Calculated properties

With r2SCAN+rVV10, we obtain for C16H11NO2 (P-1, No. 2) an average atomic basin volume of carbon from Bader analysis of 10.3 Å³, an average atomic basin volume of hydrogen from Bader analysis of 6.1 Å³, an average atomic basin volume of oxygen from Bader analysis of 17.4 Å³ and an average atomic basin volume of nitrogen from Bader analysis of 14.9 Å³.
With vdW-DF3-opt1, we obtain for Li2Ag2TiS4 (C222, No. 21) a calculated band-gap energy of 1.44 eV.
Calculations on the 119Sn Mössbauer spectrum of MgFe2SnO6 (R3, No. 146) with r2SCAN meta-GGA yield an isomer shift (IS) at the Sn site relative to CaSnO3 or SnO2 of 0.21 mm/s, a quadrupole splitting (QS) at the Sn site of -0.26 mm/s, a Vzz(Sn) of 3.15 ×10²¹ V/m² and a ηQ(Sn) of 0.00.
With r2SCAN meta-GGA, we obtain for USbTe (P4/nmm, No. 129) a N(E) within ~0.4 eV of EF of 0.897 states/eV per atom, a spin polarisation near the Fermi level of 76.42 % and a largest on-site spin moment of 2.485 μB. When USbTe (P4/nmm) is measured, the ordered moment is 1.93 μB (tetragonal P4/nmm, single crystal, for U, magnetization).
With r2SCAN+rVV10, we obtain for Ba3Ni (Cmcm) a Ba–Ni nearest-neighbor distance of 2.97 angstrom.
With r2SCAN meta-GGA, we obtain for LiAgCdSnSe2S2 (C2, No. 5) an E_form of -0.71 eV atom⁻¹.
With DFT (PBEsol), we obtain for AgCuZnPbSe4 (I-4, No. 82) a N(E) within ~0.2 eV of EF of 0.309 states/eV per atom, a shear modulus (VRH average) of 16.25 GPa, a Young's modulus (Voigt–Reuss–Hill average) of 44.60 GPa, a single-crystal elastic constant C11 of 71.14 GPa, a single-crystal elastic constant C12 of 52.90 GPa and a single-crystal elastic constant C13 of 51.33 GPa.
Calculations on KCr3S5 (C2/m) with r2SCAN+rVV10 yield a crystal elongation from the Wulff construction of 1.06, an equilibrium morphology flatness of 1.26, a fraction of the Wulff shape covered by the predominant {hkl} family of 30 %, a weighted surface energy of the Wulff shape of 0.81 J/m2, an energy of formation for a particle 5 nanometres in size of -1.069 eV atom⁻¹ and a Wulff crystal sphericity of 0.90.